DFT results

DFT-PBEsol run on orthorhombic Ir1 La1 Lu5 Se2 (Amm2) finished: mean atomic volume = 23.1 Å^3/atom
DFT-r2SCAN run on rhombohedral Cl6 Rh1 Sr1 (R3̄m) (remark: doubtful: it relaxed to a cell whose proportions differ from the given one's by over 8%) finished: mean atomic volume = 25.1 Å^3/atom
DFT-PBEsol run on monoclinic Lu3 O14 Ta2 Y3 (C2) finished: mean atomic volume = 12.9 Å^3/atom
r2SCAN+U run on Zn2Ta2VO8 (C2/c) finished: mean atomic volume = 11.4 Å^3/atom
DFT-r2SCAN run on monoclinic Mn4 Mo1 V1 (C2) finished: mean atomic volume = 13.5 Å^3/atom
DFT-HSE06 run on orthorhombic Pb2 S3 Zn1 (Immm) finished: mean atomic volume = 23.2 Å^3/atom
DFT (LDA) run on Ta4Cu2Ni (Cmmm) finished: mean atomic volume = 14.4 Å^3/atom
EAM (force field) run on rhombohedral Mo3 Ti2 (R3̄m) finished: mean atomic volume = 16.3 Å^3/atom
DFT-r2SCAN run on Sc2Ni6B (Fm-3m) finished: mean atomic volume = 11.8 Å^3/atom
r2SCAN+rVV10 run on triclinic Cl14 Na1 Pa1 (P1) finished: mean atomic volume = 29.1 Å^3/atom
r2SCAN+U run on rhombohedral Fe1 O6 Sc3 (R3̄) finished: mean atomic volume = 11.5 Å^3/atom
PET-OMat-S (machine-learned potential) run on hexagonal Ga3 Ni1 Rh2 Zr3 (P6̄2m) finished: mean atomic volume = 16.8 Å^3/atom
r2SCAN+U+rVV10 run on monoclinic Br5 Ca1 Fe1 Tl1 (C2/c) finished: mean atomic volume = 33.2 Å^3/atom
DFT-PBEsol run on ScBiO3 (Cc), +1.5% uniaxial strain along [001] finished: mean atomic volume = 13.6 Å^3/atom [experiment: unstrained ScBiO3 (C2): volume 13.73 Å³/atom (diffraction)]
DFT-HSE06 run on GeSiS4 (I-4) finished: mean atomic volume = 23.6 Å^3/atom
DFT-HSE06 run on trigonal Ag1 F3 Li2 (P3̄m1) finished: mean atomic volume = 10.2 Å^3/atom
DFT-r2SCAN run on tetragonal Hf1 Ni15 Si4 (P4/mmm) finished: mean atomic volume = 10.8 Å^3/atom
DFT-r2SCAN run on tetragonal Be1 O2 Zn1 (I4̄2d), +1% (100) biaxial strain finished: mean atomic volume = 9.1 Å^3/atom
DFT-r2SCAN run on tetragonal C1 La1 Mo2 Si2 (P4/mmm) finished: mean atomic volume = 16.4 Å^3/atom
r2SCAN+rVV10 run on rhombohedral Au1 Bi4 Pd2 (R3̄m) finished: mean atomic volume = 24.6 Å^3/atom
r2SCAN+D3(BJ) run on hexagonal S9 Sb2 Si3 (P6₃/m), +2% (0001) biaxial strain finished: mean atomic volume = 26.1 Å^3/atom
MACE-MPA-0 (machine-learned potential) run on cubic Mo3 Ti1 (Fm3̄m), +3% (111) biaxial strain finished: mean atomic volume = 16.3 Å^3/atom
optB88-vdW run on tetragonal Cu3 Sn1 (I4/mmm) finished: mean atomic volume = 14.6 Å^3/atom [experiment: Cu3 Sn1 (Cmcm): volume 14.28 Å³/atom (293 K, diffraction)]
DFT-r2SCAN run on orthorhombic Rh3 Ru1 V4 (Pmc2₁) finished: mean atomic volume = 13.5 Å^3/atom